First-principles data

GaTaZr (Ima2, no. 46)
functional: r2SCAN
average Bader volume per Zr atom: 15.3 Å3
average Bader volume per Ta atom: 21.1 Å3
average Bader volume per Ga atom: 18.6 Å3

AgCs2NbS4 (Fddd, no. 70)
functional: r2SCAN+rVV10
density of states effective mass for electrons: 1.9 mₑ
300 K effective density of conduction-band states NC: 6.5e+19 cm⁻³
CB1–CB2 separation: 0.05 eV
effective mass of a hole (m*h): 1.7 mₑ
effective hole mass for density of states calculations: 2.9 mₑ
valence-band effective DOS at 300 K: 1.2e+20 cm⁻³

bismuth substituted for germanium or silicon at the interface of Si0.5Ge0.5 grown on Si(111), at a coverage of 1.95 × 10¹⁴ atoms cm⁻²
functional: r2SCAN
remark: the alloy is an ordered stand-in
E_seg (from bulk Si): 0.00 eV
segregation energy E_seg from the Si0.5Ge0.5 interior: -0.06 eV
partition energy in Si0.5Ge0.5 relative to Si: 0.06 eV

Ca2MgPt2 (Immm)
functional: r2SCAN
ε2 at 3 eV excluding the intraband (Drude) term: 9.5
ε2 at 5 eV excluding the intraband (Drude) term: 5.2

simple cubic Si, (001) in-plane biaxial strain of +1.5%
functional: AM05
mean density of states in a window of roughly ±0.2 eV centred on EF: 0.427 states/eV per atom
mean magnitude of the group velocity on the Fermi surface: 13.19 10⁵ m/s

K3SeTaTe3 (R3m, no. 160)
functional: PBEsol
ΔHf: -0.8 eV/atom

In3NiSr (I4mm, no. 107)
functional: r2SCAN
principal EFG component Vzz at the Sr site: 2.86 ×10²¹ V/m²
(Vxx − Vyy)/Vzz at the Sr site: 0.00
magnitude of CQ(Sr): 21.1 MHz
position of the highest-frequency peak in the strontium NQR spectrum: 3.51 MHz

Hg0.633Ge0.367Te (F-43m), random alloy
functional: r2SCAN+rVV10
remark: The cell didn't keep the structure that is given, since its atoms moved up to 1.7 Å from their sites and it was strained by 25%, so its values are those of a distorted form
alloy formation energy relative to the end members: -54.8 meV atom⁻¹
Ω (regular solution model): -0.472 eV per shared site
density: 7.35 g/cm^3
excess volume over the linear Vegard interpolation between end members: -4.0 %

CuAl(Te1−xSex)2 (x = 0.25) (I-42d, no. 122), random solid solution
functional: r2SCAN+rVV10
volume per atom: 26 Å^3/atom

Cu2GaSr (R-3m, no. 166), interstitial H atom (H_i)
functional: r2SCAN
Eb of one added H atom: 0.41 eV
change in cell volume induced by one extra hydrogen atom: 1.9 Å3
total magnetic moment of the cell with one extra H atom relative to the pristine cell: 0.00 μB

Ag6MnBr12 (R-3)
functional: r2SCAN+U+rVV10
average Bader volume per Ag atom: 19.6 Å3
average Bader volume per Mn atom: 11.5 Å3
average Bader volume per Br atom: 31.5 Å3

ScSi deposited on BeTe(001)
functional: r2SCAN with HSE06 band edges
remark: this method failed a lab check: a barrier's change between two contacts on one III–V crystal; this method failed a lab check: a barrier's change between two nitrides or other such compounds on Si or Ge
Schottky barrier to the conduction band: 1.37 eV
Schottky barrier to the valence band: 1.04 eV

IrRuScTa (F-43m, no. 216)
functional: r2SCAN
minimum Sc–Ir interatomic distance: 2.76 Å
minimum Sc–Ru interatomic distance: 2.76 Å
minimum Ta–Ru interatomic distance: 2.76 Å

Cl6InLaPb (P-31c, no. 163)
functional: r2SCAN shifted to the HSE06 gap+SOC
n(0): 1.88
ε_inf: 3.55
refractive index n (λ = 589 nm): 1.95
Δn (long-wavelength limit): 0.056
Δn at 589 nm: 0.060
Abbe number: 20

B4BaS7 (Pmn2_1, no. 31)
functional: GW (G₀W₀@r2SCAN)
theoretical E_gap: 4.3 eV

P63/mmc Pt2Si3(0001) on P63/mmc CuS(0001)
functional: r2SCAN+rVV10
work of interfacial separation: 3.19 J m⁻²
minimum interfacial distance: 2.12 Å
work function difference (Pt2Si3 minus CuS): 0.08 eV

ZrGeTe4(010) with a MgSiAs2(100) overlayer, coincidence cell 2
functional: r2SCAN+rVV10
work of interfacial separation: 0.442 J m⁻²
minimum interfacial distance: 2.58 Å
interface dipole potential step ΔV: 0.119 eV

BaIn4PdPt2 (R-3m, no. 166)
functional: r2SCAN
principal EFG component Vzz at the Ba site: 1.39 ×10²¹ V/m²
(Vxx − Vyy)/Vzz at the Ba site: 0.00
magnitude of CQ(Ba): 7.92 MHz
position of the highest-frequency peak in the barium NQR spectrum: 3.96 MHz
(Vxx − Vyy)/Vzz at the Pd site: 0.00

C9H15N3O (P-1, no. 2)
functional: r2SCAN+rVV10 shifted to the HSE06 gap
refractive index at 589 nm at 19° to the c axis: 1.57
refractive index at 589 nm for light polarized at 43° to a: 1.72
RI at 589 nm (vibration direction 37° from b): 1.89

BPSi2 (I-42d, no. 122)
functional: r2SCAN
volume per atom: 15 Å^3/atom

Cs4Ca3InBr12 (Im-3m)
functional: r2SCAN+rVV10 shifted to the HSE06 gap
absorption coefficient at 589 nm from direct transitions: 0.00 per μm
theoretical maximum power conversion efficiency of a 0.5 μm thick solar cell from direct absorption: 2.4 %

GaMgRu (Amm2, no. 38)
functional: r2SCAN
44 component of the elastic stiffness tensor in Voigt notation: 78.2 GPa
55 component of the elastic stiffness tensor in Voigt notation: 48.7 GPa
66 component of the elastic stiffness tensor in Voigt notation: 105 GPa

Ca2CuIrN (P4/mmm, no. 123)
functional: r2SCAN
product of resistivity and electron mean free path along the least favourable axis: 34.2 ×10⁻¹⁶ Ω m²

H4MnO2Cl2 (C2/m), +1.5% uniaxial strain along [001]
functional: r2SCAN
remark: not the ground state
length of lattice vector a: 7.308 Å
cell length b: 8.634 Å
length of lattice vector c: 3.739 Å
density: 2.308 g/cm^3
avg. NN distance rNN: 1.377 Å
smallest first-neighbour distance of hydrogen: 0.976 Å
experimental value: H4MnO2Cl2 (C2/m): a = 7.406, b = 8.803, c = 3.688 Å (298 K, X-ray powder diffraction, on the paper's own axes); unstrained H4MnO2Cl2 (C2/m): density = 2.272 g/cm³ (pycnometry)

SSb3ScSe4Te (Pm, no. 6), external pressure of 1.5 GPa
functional: TASK
theoretical minimum direct band gap: 0.984 eV

Cl6CoCr (C2, no. 5)
functional: r2SCAN+U+rVV10
mh* (∥ layers): 7.4 mₑ
effective hole mass for density of states calculations: 3.8 mₑ
valence-band effective DOS at 300 K: 1.8e+20 cm⁻³
energy separation to the next valence band of the same spin: 0.08 eV
ΔE to VB top of opposite spin: 0.26 eV

zinc-blende MgSe (F-43m), neutral Se vacancy, Se-rich
functional: r2SCAN+rVV10
energy of formation: 4.5 eV

Sc4HfN5 (Immm)
functional: r2SCAN
minimum Hf–N interatomic distance: 2.22 Å
minimum Sc–N interatomic distance: 2.23 Å

AuMg3Sr (P2_1/m, no. 11)
functional: r2SCAN
remark: metallic, and in good metals electrons carry most of the heat
bulk modulus divided by modulus of rigidity: 3.89
longitudinal acoustic velocity: 3.29 km/s
sound velocity vT (shear mode): 1.44 km/s
vm: 1.63 km/s
ΘD: 164 K
κL,min: 0.40 W m⁻¹ K⁻¹

KRbSSe2Si (C2/m, no. 12)
functional: r2SCAN+rVV10 shifted to the HSE06 gap
E_onset (direct absorption, α = 1/μm): 3.96 eV
theoretical absorption onset energy minus bandgap: 0.50 eV
E_onset (direct absorption, α = 10/μm): 4.40 eV
absorption coefficient at 589 nm from direct transitions: 0.00 per μm
theoretical maximum power conversion efficiency of a 0.5 μm thick solar cell from direct absorption: 0.2 %

AlNi5Y12 (Immm, no. 71)
functional: r2SCAN
shortest Ni–Ni bond length: 2.44 Å
minimum Y–Ni interatomic distance: 2.68 Å
minimum Y–Al interatomic distance: 3.33 Å

LaAu2GaAl4 (P4/nmm)
functional: r2SCAN
11 component of the elastic stiffness tensor in Voigt notation: 160 GPa
12 component of the elastic stiffness tensor in Voigt notation: 72.3 GPa
13 component of the elastic stiffness tensor in Voigt notation: 70.7 GPa
33 component of the elastic stiffness tensor in Voigt notation: 172 GPa
44 component of the elastic stiffness tensor in Voigt notation: 62.2 GPa
66 component of the elastic stiffness tensor in Voigt notation: 77.5 GPa